Computed values

GdPtSn (P-62m) by r2SCAN -> density of electronic states at ε_F 0.29 per eV per atom
ScRh3 (Pm-3m) by BLYP -> formation energy from the elements -0.68 eV atom⁻¹; vs expt.: formation enthalpy = -206.8 kJ/mol (powder, direct synthesis calorimetry)
NaAlSi6O(CN2)4N6 (P1, triclinic) by PBE0 -> magnetic moment 0.00 μB/atom
K2NpHfO6 (Fm-3m, cubic) by r2SCAN -> E_above_hull 4 meV atom⁻¹, atomisation energy per atom 5.99 eV atom⁻¹, density ρ 6.83 g/cm³, DFT+SOC formation energy -3.069 eV atom⁻¹
TiMnIrSi (F-43m, cubic) by r2SCAN shifted to the HSE06 gap -> static index of refraction (electronic only) 4.25, electronic dielectric constant 18.0, real part of the complex refractive index at 589 nm 4.96, photon energy hν at the 1 per micron onset of direct absorption 2.28 eV, calculated absorption threshold measured from the band-gap energy 0.99 eV, photon energy hν at the 10 per micron onset of direct absorption 2.60 eV
NaRhZrO4 (Imma, orthorhombic), point defect Na_{Rh} by r2SCAN with HSE06 band edges (remark: further charges may be stable) -> number of unpaired spins in charge state -1 1, number of unpaired spins in charge state -2 0.00
ZnCd5Se3Te2S (Pm, monoclinic) by LDA (remark: doubtful: it includes the strain energy of another functional's geometry) -> energy relative to the composition-weighted average of ZnCd5Se3Te3 and ZnCd5Se3S3 in their Pm forms 4.429 meV atom⁻¹
Ba8Sn2Ge (C2/m, monoclinic) by r2SCAN -> Ba 5d contribution to N(E_F) in states per eV per Ba atom 0.40, Sn 5s contribution to N(E_F) in states per eV per Sn atom 0.019, Sn 5p contribution to N(E_F) in states per eV per Sn atom 0.15, Ge 4s contribution to N(E_F) in states per eV per Ge atom 0.009, Ge 4p contribution to N(E_F) in states per eV per Ge atom 0.24